First-principles data

We ran r2SCAN on Ag2P7 in C2/m and found that its pressure derivative of the band gap is 60.6 meV/GPa, its calculated dE_g/d ln V is -3.58 eV, its calculated dE_g^dir/d ln V is -2.83 eV and its bulk modulus (K) is 59.0 GPa. When C7H5NO5Sr in P-1 is calculated with r²SCAN+rVV10, the pressure derivative of the band gap is -23.0 meV/GPa, the calculated dE_g/d ln V is 0.77 eV, the calculated dE_g^dir/d ln V is 0.78 eV and the bulk modulus (K) is 33.6 GPa. We ran r2SCAN on HoCuS2 in Pnma (remark: 4f levels left out) and found that its pressure derivative of the band gap is -16.2 meV/GPa, its calculated dE_g/d ln V is 1.29 eV, its calculated dE_g^dir/d ln V is 0.46 eV and its bulk modulus (K) is 79.6 GPa. We ran r²SCAN+U on CrMn2O5 in P2/c and found that its pressure derivative of the band gap is 15.1 meV/GPa, its calculated dE_g/d ln V is -2.96 eV, its calculated dE_g^dir/d ln V is -2.01 eV, its d(log moment)/d(log volume) is 0.34 and its bulk modulus (K) is 196 GPa. We ran r2SCAN on IrPdSr2O6 in C2/m and found that its pressure derivative of the band gap is -4.4 meV/GPa, its calculated dE_g/d ln V is 0.52 eV, its calculated dE_g^dir/d ln V is 0.84 eV, its d(log moment)/d(log volume) is 0.25 and its bulk modulus (K) is 118 GPa. We ran r2SCAN on SnIn2SrO6 in R-3 and found that its pressure derivative of the band gap is 37.6 meV/GPa, its calculated dE_g/d ln V is -3.35 eV, its calculated dE_g^dir/d ln V is -3.29 eV and its bulk modulus (K) is 89.0 GPa. When MoGa2InO6 in C2/c is calculated with r²SCAN+U, the pressure derivative of the band gap is 18.2 meV/GPa, the calculated dE_g/d ln V is -3.09 eV, the calculated dE_g^dir/d ln V is -2.59 eV, the d(log moment)/d(log volume) is 0.10 and the bulk modulus (K) is 170 GPa. We ran r²SCAN+rVV10 on C3H9Br3P2 in P21/c and found that its pressure derivative of the band gap is 5.9 meV/GPa, its calculated dE_g/d ln V is -0.07 eV, its calculated dE_g^dir/d ln V is -0.17 eV and its bulk modulus (K) is 11.5 GPa. We ran r2SCAN on Ta4Ca3O12F2 in R-3m and found that its pressure derivative of the band gap is 21.4 meV/GPa, its calculated dE_g/d ln V is -3.08 eV and its bulk modulus (K) is 144 GPa. We ran r²SCAN+rVV10 on SiSe in Imma and found that its pressure derivative of the band gap is -54.7 meV/GPa, its calculated dE_g/d ln V is 1.14 eV, its calculated dE_g^dir/d ln V is 1.06 eV and its bulk modulus (K) is 20.8 GPa. When ZrCu2TeSe2 in C2/m is calculated with r2SCAN, the pressure derivative of the band gap is -40.6 meV/GPa, the calculated dE_g/d ln V is 2.17 eV, the calculated dE_g^dir/d ln V is 1.53 eV and the bulk modulus (K) is 53.4 GPa. When MoAlCa2O5 in Cc is calculated with r²SCAN+U, the pressure derivative of the band gap is 4.4 meV/GPa, the calculated dE_g/d ln V is -0.57 eV, the calculated dE_g^dir/d ln V is -1.04 eV, the d(log moment)/d(log volume) is 0.25 and the bulk modulus (K) is 130 GPa. We ran r2SCAN on Ac2CN2S2 in C2/m and found that its pressure derivative of the band gap is -15.8 meV/GPa, its calculated dE_g/d ln V is 1.07 eV, its calculated dE_g^dir/d ln V is 0.13 eV and its bulk modulus (K) is 67.6 GPa. In the lab, NaN3 (C2/m) shows a bulk modulus of 17.56 GPa (equation of state). We ran r2SCAN on rhombohedral NaN3 and found that its pressure derivative of the band gap is -50.7 meV/GPa, its calculated dE_g/d ln V is 1.31 eV, its calculated dE_g^dir/d ln V is 0.79 eV and its bulk modulus (K) is 25.8 GPa. When GaBa2SbS5 in Cmc21 is calculated with r²SCAN+rVV10, the pressure derivative of the band gap is -35.5 meV/GPa, the calculated dE_g/d ln V is 1.66 eV, the calculated dE_g^dir/d ln V is 0.66 eV and the bulk modulus (K) is 46.6 GPa. When Tl5RbBr6 in C2/m is calculated with r²SCAN+rVV10, the pressure derivative of the band gap is -152 meV/GPa, the calculated dE_g/d ln V is 3.18 eV, the calculated dE_g^dir/d ln V is 3.13 eV and the bulk modulus (K) is 20.9 GPa. When Nb2BaF12 in P1 is calculated with r2SCAN, the pressure derivative of the band gap is -31.5 meV/GPa, the calculated dE_g/d ln V is 0.55 eV, the calculated dE_g^dir/d ln V is 0.55 eV and the bulk modulus (K) is 17.3 GPa. When CrF2 in P21/c is calculated with r²SCAN+U, the pressure derivative of the band gap is -54.9 meV/GPa, the calculated dE_g/d ln V is 3.52 eV, the calculated dE_g^dir/d ln V is 3.61 eV, the d(log moment)/d(log volume) is 0.03 and the bulk modulus (K) is 64.2 GPa. We ran r2SCAN on InCuIrNb in F-43m and found that its pressure derivative of the band gap is 4.2 meV/GPa, its calculated dE_g/d ln V is -0.83 eV, its calculated dE_g^dir/d ln V is -1.31 eV and its bulk modulus (K) is 196 GPa. When MoAlSr4O8 in Cmmm is calculated with r²SCAN+U, the pressure derivative of the band gap is -0.3 meV/GPa, the calculated dE_g/d ln V is 0.05 eV, the calculated dE_g^dir/d ln V is 0.06 eV, the d(log moment)/d(log volume) is 0.17 and the bulk modulus (K) is 138 GPa. We ran r²SCAN+rVV10 on Sr6Te3SeS2 in C2/m and found that its pressure derivative of the band gap is -62.9 meV/GPa, its calculated dE_g/d ln V is 2.71 eV, its calculated dE_g^dir/d ln V is 1.80 eV and its bulk modulus (K) is 43.0 GPa. When RuP3O9 in C2/c is calculated with r2SCAN, the pressure derivative of the band gap is 11.9 meV/GPa, the calculated dE_g/d ln V is -0.84 eV, the calculated dE_g^dir/d ln V is -0.84 eV, the d(log moment)/d(log volume) is 0.16 and the bulk modulus (K) is 70.5 GPa. When C2H6Br2S in P21/c is calculated with r²SCAN+rVV10, the pressure derivative of the band gap is -32.7 meV/GPa, the calculated dE_g/d ln V is 0.37 eV, the calculated dE_g^dir/d ln V is 0.36 eV and the bulk modulus (K) is 11.2 GPa. We ran r²SCAN+rVV10 on Ag2RbIBr2 in P21/m and found that its pressure derivative of the band gap is -56.0 meV/GPa, its calculated dE_g/d ln V is 0.76 eV, its calculated dE_g^dir/d ln V is 0.76 eV and its bulk modulus (K) is 13.6 GPa. When columbite-type V2NiO6 is calculated with r²SCAN+U, the pressure derivative of the band gap is -16.7 meV/GPa, the calculated dE_g/d ln V is 2.82 eV, the d(log moment)/d(log volume) is -0.09 and the bulk modulus (K) is 168 GPa. When MnRbAs in P4/nmm is calculated with r²SCAN+rVV10, the pressure derivative of the band gap is 141 meV/GPa, the calculated dE_g/d ln V is -3.84 eV, the calculated dE_g^dir/d ln V is -3.84 eV, the d(log moment)/d(log volume) is 0.16 and the bulk modulus (K) is 27.2 GPa. When C11H17NO2 in P21 is calculated with r²SCAN+rVV10, the pressure derivative of the band gap is -94.5 meV/GPa, the calculated dE_g/d ln V is 1.43 eV, the calculated dE_g^dir/d ln V is 1.51 eV and the bulk modulus (K) is 15.1 GPa. We ran r²SCAN+U on ZnNiSnF6 in P312 and found that its pressure derivative of the band gap is -61.6 meV/GPa, its calculated dE_g/d ln V is 4.70 eV, its calculated dE_g^dir/d ln V is 4.54 eV, its d(log moment)/d(log volume) is 0.00 and its bulk modulus (K) is 76.3 GPa. When C9H6O4Zn in P21/c is calculated with r²SCAN+rVV10, the pressure derivative of the band gap is -147 meV/GPa, the calculated dE_g/d ln V is 2.19 eV, the calculated dE_g^dir/d ln V is 1.84 eV and the bulk modulus (K) is 14.9 GPa. When Pt4Zr3Sb4 in I-42m is calculated with r2SCAN, the pressure derivative of the band gap is 25.4 meV/GPa, the calculated dE_g/d ln V is -3.13 eV, the calculated dE_g^dir/d ln V is -0.50 eV and the bulk modulus (K) is 123 GPa. When C16H20CuMo6N6O22 in P-1 is calculated with r²SCAN+rVV10, the pressure derivative of the band gap is -73.0 meV/GPa, the calculated dE_g/d ln V is 1.83 eV, the calculated dE_g^dir/d ln V is 1.83 eV and the bulk modulus (K) is 25.1 GPa. When CuBi2AgO2Se2 in P-4m2 is calculated with r2SCAN, the pressure derivative of the band gap is 25.8 meV/GPa, the calculated dE_g/d ln V is -2.11 eV, the calculated dE_g^dir/d ln V is -4.62 eV and the bulk modulus (K) is 81.9 GPa.